First-principles data

Calculations on ZnCdLi2Sb2 [P-4m2, No. 115] with HSE yield a computed minimum vertical gap between the valence and conduction bands of 1.04 eV and a computed electronic band gap E_g with SOC included of 0.66 eV.
With GGA-PBEsol, we obtain for ordered Ge1.5Si1.5N4 [P-6, No. 174] (under biaxial strain of -1% in the (0001) plane) (remark: doubtful) a direction-averaged hole mass m_h (harmonic mean) of 1.473 m0.
With r2SCAN+U, we obtain for Mn2NiCl6 [P2/m, No. 10] (remark: the magnetic order is undecided) a maximum atomic magnetic moment μ_max of 4.49 μ_B, a μ_0M of 0.48 T and an E(lowest non-FM order) − E(FM) of -24 meV per magnetic atom.
With r²SCAN, we obtain for Cu2Be [I4/mmm] an intrinsic resistivity at 300 K of 4.1 μΩ cm.
With r²SCAN, we obtain for OsPS [P21/c] (temperature: 300) a r2SCAN Boltzmann-transport lattice thermal conductivity κ_l along the best-conducting direction at 300 K of 44.88 W m⁻¹ K⁻¹, a r2SCAN phonon thermal conductivity κ_ph in the direction of poorest heat conduction at 300 K of 39.25 W m⁻¹ K⁻¹, a ratio of the largest to the smallest principal lattice thermal conductivity at 300 K calculated with r2SCAN of 1.1, an average lattice thermal conductivity κ_L at 300 K without isotope scattering (Boltzmann transport equation, r2SCAN) of 43.90 W m⁻¹ K⁻¹, a mean relative phonon linewidth at 300 K (r2SCAN) of 0.3 % and a proportion of heat-carrying phonon scattering due to four-phonon interactions in an r2SCAN BTE calculation at 300 K of 1 %.
Calculations on an ultrathin sheet of ordered WS0.5Se1.5 [P2/m, No. 10] (1 layer thick) with PBE+D3(BJ) yield a cleaving energy of 0.57 J m-2.
With r²SCAN, we obtain for Zr2Sb [I4/mmm, No. 139] a total magnetic moment per atom of 0.00 Bohr magnetons per atom.
With GGA-PBE, we obtain for the (111) surface of PbF2 [Fm-3m] (10.4 Å film) an E_surf of 0.20 J m-2.
Calculations on metallic lithium (Li) [Im-3m, No. 229] with PBE+D3(BJ) yield a computed bandgap of 0.00 eV. In the lab, it shows a band gap of 0 eV (bcc, a metal, no gap).
Calculations on NbTiH4 [P4/mmm, No. 123] with DFT-LDA (remark: doubtful: it includes the strain energy of another functional's geometry) yield a mixing enthalpy with respect to Fm-3m TiH2 and Fm-3m NbH2 of -1.323 meV/atom.
With r²SCAN, we obtain for ordered Nb0.5Ta0.5 [Pm-3m, No. 221] a heat of formation of 0.01 eV per atom.
With r²SCAN, we obtain for BaLaAgTe3 [Cmcm] an ε(0) of 15.5.
Calculations on a 4H-SiC crystal grown in hydrogen (10^−1 bar, 1300 °C, anion share 1) with Al incorporated at 10^17.2 cm⁻³ with VASP (PBEsol with hybrid band edges) (remark: hydrogen from H2 or its compound with the anion, whichever gives it the lower chemical potential) yield a log₁₀(p/cm⁻³) of 15.38, a decimal logarithm of the compensation charge density in cm⁻³ of 12.66 and a supersaturation (μ − μ_sat) of -0.934 eV.
Calculations on the (112) face of Cu2SrSi2 [I4/mmm, No. 139] with r²SCAN yield a work function of 3.85 eV.
Calculations on ScCuSe2 [P63mc, No. 186] with HSE yield a computed minimum vertical gap between the valence and conduction bands of 2.23 eV.
Calculations on Fe2MnO6 [P312, No. 149] with r2SCAN+U yield a heat of formation of -1.44 eV per atom.
With GGA-PBEsol, we obtain for Heusler GaNi2Nb (remark: without LO-TO splitting) a highest phonon wavenumber at q = 0 (without LO–TO splitting) of 200 1/cm.
With r²SCAN, we obtain for fluorite-type cobalt disilicide [Fm-3m, No. 225] (ε = +2% along [110], all other strain components zero) an intrinsic resistivity at 300 K of 9.7 μΩ cm. As measured, unstrained CoSi2 (fluorite, Fm-3m) has a resistivity of 15 μΩ cm (298 K, approximate).
With our DFT code (r2SCAN), we obtain for 10% GaSe-alloyed InSe:Cd (N_Cd = 10^17.6 cm⁻³, T_growth = 650 °C, anion share = 0.9) a log₁₀(p/cm⁻³) of 17.43, a log₁₀ of the solute saturation concentration in cm⁻³ of 17.80 and a supersaturation (μ − μ_sat) of -0.0468 eV.
Calculations on RuMnYO6 [P-31c, No. 163] with r²SCAN yield a density of 5.35 g/cm³, an energy relative to the most stable decomposition products of -25 meV/atom and a cohesive energy of the solid of 5.64 eV per atom.
With self-consistent phonons (a learned potential corrected by r2SCAN, on DFT's structure as the potential relaxed it when warm), we obtain for ZrThF8 [P-4, No. 81] (temperature: 300) a minimum static SCPH frequency in the supercell at 300 K with a machine-learned potential corrected to r2SCAN of 54 1/cm, a static frequency of the softest cell-doubling mode at 300 K (SCPH, r2SCAN-corrected potential) of 70 1/cm, a static SCPH frequency of the lowest zone-center optical mode at 300 K using an r2SCAN-corrected MLIP of 81 1/cm, a SCPH anharmonicity parameter σ at T = 300 K with an interatomic potential corrected to the r2SCAN level of 0.25, a V(300 K) from SCPH with an ML potential corrected to r²SCAN of 12.68 A^3/atom and a vibrational free energy at 300 K from SCPH with an r2SCAN-corrected potential of 17.0 meV/atom.
With GGA-PBE, we obtain for Ni2BaSi4 [I4/mmm, No. 139] a heat of formation of -0.31 eV per atom.
Calculations on zincite (zinc(II) oxide) (under biaxial strain of +2.25% in the (0001) plane) with r²SCAN yield a computed bandgap of 1.26 eV. As measured, unstrained ZnO (wurtzite, P63mc) has a band gap of 3.37 eV (bulk).
With GGA-PBEsol, we obtain for CsCl-type YRh (remark: doubtful) a D(E) averaged from about 0.2 eV below to about 0.2 eV above E_F of 0.386 states/eV per atom and a mean Fermi speed of 3.920 10⁵ m/s.
With r²SCAN, we obtain for TeSeO6 [R-3, No. 148] a heat of formation of -0.55 eV per atom.
With drift-diffusion with HSE06 capture coefficients and radiative matrix elements, we obtain for the Sr impurity in a 4 nm Ga22In14N36 layer a base-10 logarithm of the internal quantum efficiency at 10 A·cm⁻² of 1.81 %.
Calculations on lithium metaplumbate (Li2PbO3) [C2/c, No. 15] with r²SCAN yield an average electron effective mass of 0.39 m0.
With r2SCAN+rVV10, we obtain for Ru2CuRbO6 [Cmcm, No. 63] a volume per atom of 15.1 A^3/atom.
Calculations on WZrCs2N4 [I-4, No. 82] with r²SCAN yield a heat of formation of -1.00 eV per atom.
With MACE-MPA-0+D3(BJ) (machine-learned potential), we obtain for a sheet of WSSe [Cm] (1 layer) a cleaving energy of 0.53 J m-2.
With r2SCAN+U, we obtain for bismuth manganese trioxide (BiMnO3) [Cc, No. 9] a maximum atomic magnetic moment μ_max of 3.48 μ_B, a μ_0M of 0.75 T, a magnitude of the spin polarization at the Fermi level of 100 % and an E(lowest non-FM order) − E(FM) of 60 meV per magnetic atom. Experimentally, BiMnO3 (monoclinic distorted perovskite, C2/c) has a saturation moment per atom of 0.72 μB (ceramic, 5 K, magnetometry). Experimentally, BiMnO3 (monoclinic perovskite, C2) has an ordered moment of 3.2 μB (for Mn, 20 K, neutron powder diffraction).
Calculations on the (101) face of Ag2Pt2Ba [I4/mmm, No. 139] with GGA-PBE yield an E_surf of 0.77 J m-2.